{"formula": "α-quartz GeO2", "sg": "P3121", "observed": "GeO2 (P42/mnm): static permittivity 14.5 (single crystal, in the basal plane, infrared reflectance)", "xc": "r²SCAN+D3(BJ)", "static dielectric constant κ": 6.0}
{"formula": "Cu1 P3 Si2", "sg": "#9", "xc": "r2SCAN", "static dielectric constant κ": 14.1}
{"formula": "N2 O5 Zr4", "sg": "#108", "case": "-2% (110) biaxial strain", "xc": "r2SCAN", "static dielectric constant κ": 24.8}
{"formula": "monoclinic arsenic triselenide", "sg": "#14", "observed": "As2Se3 (amorphous): static permittivity 10.2", "xc": "r²SCAN and r²SCAN+rVV10", "static dielectric constant κ": 11.5}